{"compound": "ScTiBe2Si2", "space_group": "P-3m1", "method": "r2SCAN", "total magnetic moment per atom [μB per atom]": 0.00}
{"compound": "ThGeF8", "space_group": "Cm", "method": "r²SCAN+rVV10", "G [GPa]": 17.3, "modulus of elasticity [GPa]": 44.4}
{"compound": "AuNa5Sb2", "space_group": "R-3m", "method": "r²SCAN+rVV10 with independent particles and r²SCAN+rVV10's gap, where absorption reaches 1 per μm", "remark": "by direct transitions alone, 0.85 eV above the indirect gap", "photon energy at which the absorption coefficient reaches 1 μm⁻¹ [eV]": 1.34}
{"compound": "AlBe2LiC2", "space_group": "R3m", "method": "r2SCAN", "total magnetic moment per atom [μB per atom]": 0.00}
{"compound": "ReMoWB6", "space_group": "P3m1", "method": "r2SCAN", "bulk modulus B [GPa]": 332}
{"compound": "anatase TiO2", "space_group": "I41/amd", "method": "PBEsol", "lowest optical phonon frequency at Γ (imaginary shown as negative) [cm⁻¹]": 139.5, "Tr(κL)/3 at room temperature [W/(m K)]": 9.424, "300 K lattice thermal conductivity (LTC) transverse to the c axis [W/(m K)]": 11.29, "κL along the c axis at room temperature [W/(m K)]": 5.701, "mean phonon thermal conductivity κph at room temperature, excluding phonon-isotope scattering [W/(m K)]": 9.453, "measured": "TiO2 (I41/amd): thermal conductivity = 13.9 W/(m K) (film, 345 nm, in the basal plane, 295 K, beam-offset time-domain thermoreflectance), thermal conductivity = 4.3 W/(m K) (film, 345 nm, along c, 295 K, time-domain thermoreflectance); TiO2 (anatase, I41/amd): thermal conductivity = 5.7 W/(m K) (300 nm polycrystalline sputtered film, through-thickness, electrical conductivity below 3 S/m, pulsed light heating thermoreflectance)"}
{"compound": "RhGa", "space_group": "P213", "method": "optB88-vdW", "calculated VBM–CBM gap [eV]": 0.00}
{"compound": "lithium nickel oxide", "space_group": "C2/c", "method": "HSE06", "total magnetic moment per atom [μB per atom]": 0.25}
{"compound": "LuAgTe2", "space_group": "P2/m", "method": "r²SCAN+rVV10", "enthalpy of formation [eV/atom]": -0.97}
{"compound": "pure-silica chabazite (SiO2)", "space_group": "R-3m", "method": "r2SCAN", "density [g/cm³]": 1.51, "E_coh [eV/atom]": 6.45, "measured": "SiO2 (phase not stated): density = 2.6 g/cm³ (298 K), cohesive energy = 6.43 eV per atom (heats of formation)"}
{"compound": "IrIn7SiO8", "space_group": "F-43m", "method": "PBE", "enthalpy of formation [eV/atom]": -1.48}
{"compound": "Ti2Ag3F14", "space_group": "P-1", "method": "r²SCAN+U", "enthalpy of formation [eV/atom]": -2.49}
{"compound": "rock-salt silver chloride", "space_group": "Fm-3m", "method": "LDA", "mean atomic volume [A^3/atom]": 19.2, "measured": "volume = 21.33 Å³/atom (diffraction)"}
{"compound": "rock-salt SrS", "space_group": "Fm-3m", "method": "r2SCAN", "mean atomic volume [A^3/atom]": 27.6, "measured": "volume = 27.26 Å³/atom (diffraction)"}
{"compound": "CsICl2", "space_group": "R-3m", "method": "r2SCAN", "density [g/cm³]": 3.79, "E_coh [eV/atom]": 2.45, "measured": "density = 3.86 g/cm³"}
{"compound": "InAuLu", "space_group": "P-62m", "method": "r2SCAN", "bulk modulus B [GPa]": 99}